| compound | unit cell volume, measured |
|---|---|
| BaV2CuO7 (Pnma, 44 atoms per cell, diffraction) | 623.5 Å³, or 14.17 Å³ per atom |
| K2Na3P3O10 (C2/c, 72 atoms per cell, 296 K, diffraction) | 1033 Å³, or 14.35 Å³ per atom |